{"compound": "TiCu", "space_group": "P3m1", "method": "PET-OMAD-S (machine-learned potential)", "atomic volume [Å³/atom]": 14.0, "experiment": "TiCu (P4/mmm): volume 14.08 Å³/atom (diffraction)"}